hexagonal GaV₄SiN₂ [P6̄m2] / r2SCAN meta-GGA / calculated energy gap 0.00 eV
tetragonal Pd₃NiY₂Ge₄ [P4̄m2] / r2SCAN meta-GGA / calculated energy gap 0.00 eV
trigonal ZrCdSeO₆ [P312], at the lattice parameters of CdTiSeO₆ / GW (G₀W₀@r2SCAN) / calculated energy gap 3.85 eV
tetragonal Au₆LaSi₂ [P4/mmm], biaxially strained by +1.6% in the (001) plane, cell otherwise fixed / HSE06 hybrid DFT / calculated energy gap 0.00 eV
monoclinic Mo₃Pm₂O₁₂ [C2/c] / HSE06 hybrid DFT (remark: 4f levels left out) / calculated energy gap 5.08 eV
triclinic C₁₁H₁₁FN₂OS [P1̄] / r2SCAN+rVV10 / calculated energy gap 3.23 eV
orthorhombic Sn₂Lu₂O₇ [Imma] / HSE06 hybrid DFT / calculated energy gap 3.91 eV
rhombohedral HfLi₂I₆ [R3̄] / HSE06+D3 / calculated energy gap 3.09 eV
monoclinic Ta₃Sc₂MgN₆ [C2/m] / r2SCAN meta-GGA / calculated energy gap 0.00 eV
monoclinic ordered FrTlI₁.₅Br₀.₅ [Pm] / LC-ωPBE / calculated energy gap 8.29 eV
rhombohedral Ag₆SrF₈ [R3̄] / RS-DDH / calculated energy gap 3.30 eV
Ti2FeIr2PdAl2 [P-4m2], -1% biaxial strain in the (001) plane / PBEsol+DMFT / calculated energy gap 0.00 eV
cubic Ir₆Sr₄O₁₉ [I23] / HSE06 hybrid DFT / calculated energy gap 0.56 eV
SrWF6 [Fm-3m], started as I4/m / vdW-DF-cx / calculated energy gap 0.00 eV
orthorhombic RbH₂SeI [Pmma] / DFT (PBEsol) / calculated energy gap 3.54 eV
rhombohedral SnCuP [R3m] / HSE06+D3 / calculated energy gap 0.00 eV
Bi12TiO20 [I23] / PBE0 / calculated energy gap 4.33 eV [observed: band gap = 3.1 eV (sillenite, single crystal)]
tetragonal SnGaCu [P4/nmm] / HSE06 hybrid DFT / calculated energy gap 0.00 eV
tetragonal Ga₂NiV [P4/mmm] / DFT-LDA / calculated energy gap 0.00 eV
monoclinic C₂H₈I₆N₄S₂ [C2/c] / r2SCAN+rVV10 / calculated energy gap 2.01 eV
cubic TiZnF₆ [Fm3̄m] / PBEsol+U / calculated energy gap 4.61 eV
orthorhombic MoTi₃ [Immm], at the lattice parameters of V₃Mo / DFT-LDA / calculated energy gap 0.00 eV
CuSi [Immm] / PBEsol+D3(BJ) / calculated energy gap 0.00 eV
wurtzite GaP, applied [11̄00]–[112̄0] shear of +3.38% / HSE06 hybrid DFT / calculated energy gap 1.88 eV [observed: GaP (P63mc): band gap = 2.19 eV (nanostructure, film, 10 K, photoluminescence excitation)]